First-principles data

Calculations on AlGa₂PN₂ in I-4m2 with PBEsol yield a c44 of 97.15 GPa, a Poisson's ratio (Voigt–Reuss–Hill average) of 0.270, a Vickers hardness (empirical model) of 11.70 GPa, a longitudinal sound velocity vl (polycrystalline) of 7.296 km s⁻¹, a transverse acoustic velocity vT in polycrystalline form of 4.094 km s⁻¹ and a ΘD (elastic) of 569.8 K. With HSE03, we obtain for AlIn₂YN₄ in I4/mmm (4 GPa) a theoretical minimum vertical band gap of 1.574 eV. With r²SCAN, of the electrons alone, at long wavelengths, we obtain for YB₃O₆ in C2/c a birefringence of 0.081 and a refraction index of 1.772. Calculations on Ni2TiTe2 in R-3m (compare: unasked) with BEEF-vdW yield a BEEF-vdW formation energy of -0.444 eV/atom and a σ(ΔEf) over the BEEF-vdW ensemble of 0.084 eV/atom. With PBEsol, we obtain for antifluorite Na₂S in Fm-3m a Poisson's ratio (Voigt–Reuss–Hill average) of 0.242, a longitudinal sound velocity vl (polycrystalline) of 5.354 km s⁻¹, a transverse acoustic velocity vT in polycrystalline form of 3.122 km s⁻¹ and a ΘD (elastic) of 362.6 K. With r2SCAN, we obtain for RuTi₂H₂ in I4/mmm a mass density of 6.52 g/cm³, a ΔE vs. competing phases of 66 meV atom⁻¹, an atomization energy per atom of 4.66 eV/atom and a total density of states (TDOS) at EF of 0.29 per eV per atom. Calculations on ilmenite TiNiO₃ with r²SCAN+rVV10 yield a mass density of 5.17 g/cm³, a ΔE vs. competing phases of -13 meV atom⁻¹ and an atomization energy per atom of 6.20 eV/atom. In experiments on TiNiO3 (R-3), the density is 5 g/cm³ (hexagonal, 298 K). With PBEsol, we obtain for Ba₄SeO₃ in Pm-3m an average ε∞ of 4.860, an isotropically averaged refractive index n(λ → ∞) of 2.205 and a birefringence (ne − no) of 0.000. Calculations on HBr phase III in Cmc2₁ with optB86b-vdW yield a mass density of 3.08 g/cm³ and a ΔE vs. competing phases of -96 meV atom⁻¹. In the lab, HBr (cubic, Fm-3m) shows a density of 2.78 g/cm³ (100 K). Calculations on IrBr₂F₂ in Cmmm with optB86b-vdW yield a magnetic moment per atom of 0.0 μB per atom. Calculations on Ir₄SrB₄ in I4/m with r2SCAN yield a heat of formation of -0.4 eV/atom. Calculations on RuFe₂V in F-43m (transition: Curie) with PBE linear response, Monte Carlo yield a TC from linear-response Jij of 925 K. Calculations on fcc Li with PET-OMAD-S (machine-learned potential) yield an arithmetic mean of the Voigt and Reuss shear moduli of 6.42 GPa, a Young's modulus E in the Hill approximation of 16.62 GPa, a c11 of 17.19 GPa, a c12 of 11.55 GPa, a c44 of 11.04 GPa and a Poisson's ratio (Voigt–Reuss–Hill average) of 0.294. When Li (Im-3m) is measured, the Young's modulus is 10.7 GPa (298 K, Hill average of elastic constants measured by nanoindentation). When Li (phase not stated) is measured, the shear modulus is 4.2 GPa (83 K, low reliability) and the Poisson's ratio is 0.359 (83 K). Calculations on SnKAsS in P3m1 with r2SCAN yield a heat of formation of -0.6 eV/atom. Calculations on BaGa2Se4 in I422 with r2SCAN yield a heat of formation of -1.3 eV/atom. Calculations on MnNi₄O₈ in P1 with r²SCAN+U yield a heat of formation of -1.1 eV/atom. Calculations on Si2CGe in Pmc21 with PBE yield a theoretical electronic band gap of 0.0 eV. Calculations on AlAg₃O₄ in P-43n with r2SCAN yield a mass density of 6.70 g/cm³, a ΔE vs. competing phases of 128 meV atom⁻¹, an atomization energy per atom of 3.99 eV/atom and a total density of states (TDOS) at EF of 0.46 per eV per atom. Calculations on NaLi4InO4 in P2/c with the Bethe-Salpeter equation (on r²SCAN's bands) yield an Eb^BSE (lowest singlet exciton) of 0.595 eV, an energy offset ΔE of the lowest optically bright exciton from the lowest singlet state of 0.000 meV, a total oscillator strength of the first bright excitonic transition of 0.78 per nm³, a lowest bright exciton oscillator strength for optimally polarised light of 2.4 per nm³ and a singlet–triplet exchange splitting of the lowest exciton of 134.5 meV. Calculations on Ca2ZnWO6 in R3 with HSE06 yield a cell volume per atom of 12 Å³ per atom. Calculations on Pt₂BaRaP₂ in P2₁ with r2SCAN yield a mass density of 8.75 g/cm³, a ΔE vs. competing phases of 5 meV atom⁻¹, an atomization energy per atom of 4.79 eV/atom and a total density of states (TDOS) at EF of 0.04 per eV per atom. With PBEsol, we obtain for Pb in Fm-3m an a-axis length of 4.935 Å, a mass density of 11.45 g/cm³, an average nearest-neighbor distance ⟨dNN⟩ of 3.490 Å and a shortest Pb nearest-neighbor distance of 3.490 Å. In experiments on Pb (Fm-3m), a = 4.95 Å (polycrystal, 298 K, X-ray powder diffraction) and the density is 11.35 g/cm³ (rolled). With PBE, we obtain for wurtzite ZnO in P63mc (at 8 GPa) a me* of 0.15 mₑ. As measured, ZnO (P63mc) at ambient pressure has an electron mass of 0.3 m_e. Calculations on MgBaGe in P-6m2 with r2SCAN yield a heat of formation of -0.5 eV/atom.